Task: estimate the r2SCAN + SOC result for p-type carriers in beta-O7V2Zn2 [#12].
Answer: thermopower S with 1e+18 carriers/cm³ at room temperature 660 μV K⁻¹, thermopower S with 1e+19 carriers/cm³ at room temperature 463 μV K⁻¹, thermopower S with 1e+20 carriers/cm³ at room temperature 271 μV K⁻¹ and thermopower S with 1e+21 carriers/cm³ at room temperature 115 μV K⁻¹

Task: estimate the r2SCAN+U result for Th2S3-type O3Ti2 [#62].
Answer: magnetic moment per atom 0.00 μB/atom

Q: What does r2SCAN give for Au(AsF6)F [Imma]?
A: The magnetic moment per atom is 0.00 μB/atom.

Task: estimate the r2SCAN with HSE06 band edges result for Cr_{Mg} in magnesium zinc oxide (MgZn2O3) [#44] (in the growth that favours it most) (remark: further charges may be stable).
Answer: formation energy at the VBM for charge state +3 -2.87 eV, formation energy at the VBM for charge state +2 -3.08 eV, formation energy at the VBM for charge state +1 -1.19 eV and formation energy at the VBM for charge state 0 2.00 eV

Task: estimate the r2SCAN result for Mg3CdS4 [P-43m].
Answer: asymmetry parameter η of the S EFG tensor 0.00, absolute value of the nuclear quadrupole coupling constant of sulfur 5.22 MHz and highest S NQR frequency 2.61 MHz

Task: estimate the r2SCAN + SOC result for p-type carriers in ordered W0.5Mo0.5S2 [#35] (remark: The undoped crystal's own electrons and holes change the coefficient by 10 μV/K or more up to 10¹⁸ per cm³ at 900 K, and the second set's often at heavier doping and lower temperature too. Those values hang on the gap, and on giving electrons and holes the same relaxation time. r2SCAN usually makes a gap too narrow. HSE06 gives these bands a gap of 1.49 eV).
Answer: thermopower S with 1e+18 carriers/cm³ at 900 K 549 μV K⁻¹, thermopower S with 1e+19 carriers/cm³ at 900 K 406 μV K⁻¹, thermopower S with 1e+20 carriers/cm³ at 900 K 217 μV K⁻¹ and thermopower S with 1e+21 carriers/cm³ at 900 K 85 μV K⁻¹

Task: estimate the r2SCAN result for intermetallic W3Al [#123].
Answer: average volume per atom 15.6 Å3/atom

Task: estimate the r2SCAN result for Ba2RhO3F [P4/nmm].
Answer: electric field gradient (EFG) Vzz at rhodium nuclei 12.9 ×10²¹ V/m², asymmetry parameter η of the Rh EFG tensor 0.00, electric field gradient (EFG) Vzz at fluorine nuclei 1.41 ×10²¹ V/m² and asymmetry parameter η of the F EFG tensor 0.00

Task: estimate the r2SCAN+U result for thallium vanadium oxide (Tl2V5O13) [#107].
Answer: E_hull 9 meV per atom, mass per unit volume 4.45 g cm⁻³ and formation energy per atom including spin-orbit coupling -2.153 eV/atom

Q: What does r2SCAN + SOC give for RbKPbO3 [C2/c]?
A: The spin-orbit-induced spin splitting in the valence band is 0.00 meV, the VB spin-splitting coefficient α is 0.00 eV Å, the spin-splitting energy ΔE (CB) is 0.00 meV and the conduction band spin splitting parameter αc is 0.00 eV Å.

Q: What does r2SCAN give for HfTi2W [Fm-3m]?
A: The average volume per atom is 17.6 Å3/atom.

Task: estimate the r2SCAN result for titanium indium nitride (Ti6In2N) [#123].
Answer: mass per unit volume 5.98 g cm⁻³

Q: What does PBEsol ΔSCF, scaled to measurement give for Gd6O(CO3)6(OH)4 [#143]?
A: The estimated lowest 4f→5d absorption energy of Ce³⁺ is 3.68 eV.

Q: What does HISS give for L12 AuCu3 [Pm-3m]?
A: The average DOS within approximately ±0.2 eV of the Fermi level is 0.163 states/eV per atom and the Fermi velocity averaged over the Fermi surface is 12.67 10⁵ m/s.

Q: What does r2SCAN give for O6TeYb2 [#150]?
A: The E_hull is 6 meV per atom, the atomization energy per atom is 5.12 eV/atom, the mass per unit volume is 7.95 g cm⁻³ and the formation energy per atom including spin-orbit coupling is -2.542 eV/atom.

Q: What does PBEsol give for the (11-20) surface plane of lanthanum hafnium germanide (LaHfGe3) [#194] (6.4 Å film)?
A: The workfunction is 4.32 eV.

Q: What does r2SCAN give for Vac_{Pt}^{×} in intermetallic PtNi4 [#87] (30-atom cell)?
A: The average outward breathing displacement of the defect's nearest neighbours is -0.065 angstrom and the displacement d_max of the most displaced host atom is 0.076 angstrom.

Task: estimate the r2SCAN+U+rVV10 result for cesium titanium bromide (CsTiBr3) [#12] (at 300 K).
Answer: third- to second-order force ratio F3/F2 in percent at classical thermal displacements 25, percentage contribution of four-phonon processes to the scattering of heat-carrying phonons 22 and coherence contribution to lattice thermal conductivity in percent 14

Q: What does HSE06 give for RbPbClF2 [Cmcm]?
A: The calculated lowest direct bandgap is 5.48 eV, the calculated electronic band gap Eg with SOC included is 5.07 eV and the calculated lowest direct bandgap including spin-orbit interaction is 5.07 eV.

Q: What does r2SCAN with HSE06 band edges give for a film of YB2 on 6H-SiC (0001) (remark: this method failed its lab check)?
A: The Ec − EF at the interface is 1.18 eV and the EF − Ev at the interface is 1.73 eV.

Task: estimate the r2SCAN+D3(BJ)-ATM result for gold zinc tin telluride (Au2ZnSnTe4) [#121].
Answer: average volume per atom 31.1 Å3/atom

Task: estimate the r2SCAN result for nickel cobalt vanadium sulfide (NiCoVS4) [#74].
Answer: PDOS(EF) of nickel 3d orbitals per eV per atom of Ni 1.06, PDOS(EF) of cobalt 3d orbitals per eV per atom of Co 0.96, PDOS(EF) of vanadium 3d orbitals per eV per atom of V 0.91 and PDOS(EF) of sulfur 3p orbitals per eV per atom of S 0.34

Task: estimate the r2SCAN result for O3Rb2Te [#12].
Answer: electron effective mass mn* (density of states) 2.2 m_e, Nc at room temperature 7.9e+19 cm^-3, spacing of the two lowest CBs 0.56 eV, effective mass of holes 6.0 m_e, hole density-of-states effective mass 9.9 m_e and effective density of states at the valence band edge at room temperature 7.8e+20 cm^-3

Task: estimate the HSE06 result for W_{Hf}–O_{i} in monoclinic HfO2 (remark: W_Hf–O_i(+2) is lower with its parts further apart).
Answer: E(+2/0) - E_VBM 1.74 eV and E_CBM - E(+2/0) 3.95 eV

Q: What does r2SCAN+rVV10 give for CsPbTmBr6 [P312]?
A: The effective mass of electrons is 1.60 m_e.

Q: What does r2SCAN with hybrid band edges give for the Zn0.9Ta0.1O0.7N0.3/GaN insulator-semiconductor interface (remark: a learned potential made the glass; this method failed a lab check: barrier for electrons)?
A: The conduction-edge offset (barrier for electrons) is -0.583 eV.

Task: estimate the r2SCAN result for potassium cadmium plutonium oxide (K4CdPu3O12) [#229].
Answer: E_hull 9 meV per atom, atomization energy per atom 4.85 eV/atom, mass per unit volume 6.52 g cm⁻³ and formation energy per atom including spin-orbit coupling -2.505 eV/atom

Q: What does PBEsol give for a (010) film of SrCaGa2 (about 8 Å thick (on the ordered crystal's own axes), with Ba for the outermost Ca)?
A: The workfunction is 2.46 eV.

Q: What does r2SCAN+rVV10 give for C12H14CoN4O6S2 [#14]?
A: The average Bader charge of Co is 1.48 e, the average Bader charge of C is 0.34 e, the average Bader charge of O is -1.05 e, the average Bader charge of N is -1.09 e, the average Bader charge of H is 0.34 e and the average Bader charge of S is 0.13 e.

Task: estimate the r2SCAN+rVV10 result for MoSSe9Ta4 [#160].
Answer: average volume per atom 21.6 Å3/atom

Q: What does r2SCAN+rVV10 give for Zn2S3 [P21]?
A: The average volume per atom is 20.1 Å3/atom.

Task: estimate the LDA result for C16 Al2Cu.
Answer: mass per unit volume 4.63 g cm⁻³, formation energy with respect to competing phases 27 meV per atom and N(EF) 0.34 per eV per atom
As measured, it has a density of 4.35 g/cm³.